Calculated properties

compound & space group & system & functional & remark & result & measured \\
\hline
TiMo5Al2 & P-4m2 & - & DFT (r2SCAN) & metallic, and in good metals electrons carry most of the heat & B/G 1.89; longitudinal sound velocity vL 6.81 km/s; shear sound velocity 3.79 km/s; Debye velocity 4.22 km/s; Debye temp. 507 K; minimum lattice thermal conductivity 1.3 W/m-K & - \\
La3Ni4 & Cmcm, No. 63 & - & DFT (r2SCAN) & - & reflectivity (450 nm) 54 %; reflectivity (550 nm) 56 %; reflectivity (633 nm) 57 %; reflectivity (650 nm) 57 % & - \\
lindgrenite (Cu3Mo2O8(OH)2) & - & - & r2SCAN+U & - & magnetization 0.056 T & - \\
BaNi2Fe2N4 & P2_1/m, No. 11 & - & DFT (r2SCAN) & - & atomic volume 12.9 Å³ per atom & - \\
Sn3Te3Se & P2_1/m, No. 11 & - & r2SCAN+rVV10 & - & ΔHf -0.25 eV/atom & - \\
Lu2ScGa3O9 & P63cm & temperature: 300 & DFT (r2SCAN) & - & lattice thermal conductivity along the c axis at room temperature (BTE, r2SCAN) 14.22 W/m-K & - \\
Na2UO3 & C2/m, No. 12 & - & r2SCAN+U & - & absolute value of the spin moment μS at the U site (SOC included) 1.57 Bohr magnetons; net spin moment μS from a spin-orbit calculation 1.89 μB per formula unit & - \\
SrCuAs & P6_3/mmc, No. 194 & T/K = 600 & DFT (r2SCAN) & - & ω at 50% κph accumulation (100 nm grains) 72 cm^-1; ω at 90% κph accumulation (100 nm grains) 133 cm^-1 & - \\
AgCuTa2O6 & C2/m, No. 12 & (111) surface & DFT (r2SCAN) & - & surface energy γ 0.62 J m-2 & - \\
Li4Mn3TaS8 & R-3m, No. 166 & - & DFT (r2SCAN) & - & magnetization 0.20 T; spin polarisation at the Fermi level 32 % & - \\
TiCu2Al & P6_3/mmc, No. 194 & (10-10) surface, 10.6 Å thick & optPBE-vdW & - & work function Φ 4.08 eV & - \\
D024 TiNi3 & - & - & DFT (r2SCAN) & - & vibrational Helmholtz energy A_vib at 50 K 40 meV/atom; vibrational Helmholtz energy A_vib at 100 K 38 meV/atom; vibrational Helmholtz energy A_vib at 200 K 26 meV/atom; vibrational Helmholtz energy A_vib at 298 K 3 meV/atom; vibrational Helmholtz energy A_vib at 600 K -108 meV/atom; vibrational Helmholtz energy A_vib at 1000 K -314 meV/atom & - \\
CsCaScF6 & Imma, No. 74 & - & DFT (r2SCAN) & - & atomic volume 19.1 Å³ per atom & - \\
ZrSiO4 & R-3m, No. 166 & - & DFT (PBEsol) & - & atomic volume 9.3 Å³ per atom & ZrSiO4 (I41/amd): volume 10.90 Å³/atom (diffraction) \\
BaAg2GeSe3S & P1 & - & r2SCAN+rVV10 and r2SCAN & signs depend on the cell's orientation & piezoelectric charge constant (d11) -3.2 pC/N; piezoelectric charge constant (d12) 2.3 pC/N; piezoelectric charge constant (d13) -0.4 pC/N; piezoelectric charge constant (d14) -3.6 pC/N; piezoelectric charge constant (d15) 1.0 pC/N; piezoelectric charge constant (d16) 3.8 pC/N & - \\
GdCu4Tl & F-43m, No. 216 & - & DFT (r2SCAN) & - & per-atom electron population of the occupied Tl(6s) states 1.3; occupied Tl 6s band center relative to the Fermi level -7.39 eV; per-atom electron population of the occupied Tl(6p) states 2.8; occupied Tl 6p band center relative to the Fermi level -2.84 eV & - \\
ZrSn2C3 & Imm2, No. 44 & - & DFT (r2SCAN) & - & harmonic mean of the directional hole effective masses 0.582 m0 & - \\
Mo2SSe3 & P1, No. 1 & - & PET-OMat-S (machine-learned potential) & doubtful: it includes the strain energy of another functional's geometry & ΔHf -0.59 eV/atom & - \\
Pd(111)/monazite-structured LaPO4(010) interface & - & - & r2SCAN+rVV10 with HSE06 band edges & - & n-type SBH 4.21 eV & - \\
Ba8AgGa2 & C2/m, No. 12 & - & DFT (r2SCAN) & - & magnetization 0.006 T & - \\
Fe2Ni & Fd-3m, No. 227 & - & PET-OMat-S (machine-learned potential) & - & atomic volume 11.6 Å³ per atom & - \\
InSbS3 & Pnma, No. 62 & vanadium at the In position & hybrid DFT (HSE06) & - & zero-phonon line (ZPL) for hole capture at q = -1 1.53 eV; dFC (hole capture, initial charge state -1) 0.33 eV; mean phonon energy ħω for hole capture at q = -1 30 meV; lower-bound estimate of the Huang–Rhys parameter S for hole trapping in charge state -1 10.9; classical barrier for nonradiative hole capture in charge state -1 1.09 eV; vertical emission energy for radiative hole capture by the -1 state 1.20 eV & - \\
Fm-3m VN(100) on Pm-3n V3Ge(100) & - & - & r2SCAN+rVV10 & - & work of interfacial separation 3.53 J m-2; shortest interatomic distance across the interface 1.86 Å; contact potential difference V_CPD -0.194 eV & - \\
HfGeS & P4/nmm, No. 129 & - & DFT (r2SCAN) & - & density of electronic states g(E) within roughly 0.2 eV on either side of the Fermi level 0.161 states/eV per atom & - \\
bixbyite In2O3 & Ia-3 & La on In's site, site 24d at 0.28 0 0.25, in the growth that favours it most & r2SCAN with HSE06 band edges & - & ΔEf(q = +2) with the Fermi energy at the VBM 0.57 eV; ΔEf(q = +1) with the Fermi energy at the VBM 0.56 eV; ΔEf(q = 0) with the Fermi energy at the VBM 1.07 eV & - \\
MnV2SbO8 & Cmmm, No. 65 & - & r2SCAN+U & - & absolute value of the spin moment μS at the Mn site (SOC included) 3.37 Bohr magnetons; absolute value of the spin moment μS at the V site (SOC included) 0.90 Bohr magnetons; net spin moment μS from a spin-orbit calculation 6.00 μB per formula unit & - \\
CaAu4ZnGa2 & R-3m, No. 166 & - & DFT (r2SCAN) & - & reflectivity (450 nm) 64 %; reflectivity (550 nm) 66 %; reflectivity (633 nm) 75 %; reflectivity (650 nm) 75 % & - \\
KMg2Cd2P3 & R-3m, No. 166 & - & DFT (r2SCAN) & without LO-TO splitting & top zone-centre optical mode 382 cm^-1 & - \\
Tl3PbNi2F9 & P-3m1, No. 164 & - & r2SCAN+U & - & main component Vzz of the EFG tensor at Pb -11.0 ×10²¹ V/m²; asymmetry parameter η of the Pb EFG tensor 0.00; main component Vzz of the EFG tensor at Ni 0.125 ×10²¹ V/m²; asymmetry parameter η of the Ni EFG tensor 0.00; magnitude of the Ni quadrupole coupling constant 0.488 MHz; highest nuclear quadrupole resonance frequency of nickel 0.244 MHz & - \\
Sr5Ru4O15 & P-3c1 & - & hybrid DFT (HSE06) & - & high-frequency dielectric constant 6.32; optical index n 2.51; optical birefringence 0.152; normal-incidence reflectivity from ε∞ 0.186; electronic polarizability 45.9 Å³ per formula unit & - \\
crystalline MoRe electrode on ZrO2, interfacial oxygen 7 nm⁻² & - & - & r2SCAN with HSE06 band edges & a learned potential made the glass; doubtful & p-type SBH 3.356 eV & - \\
Cr5Ge3 & I4/mcm, No. 140 & (110) surface, terminated by half a layer of Ge, with Cr2Ge beneath & DFT (r2SCAN) & - & surface energy γ̄ (mean of top and bottom surfaces) 1.12 J m-2; average tensile surface stress (τ11 + τ22)/2 2.5 N/m & - \\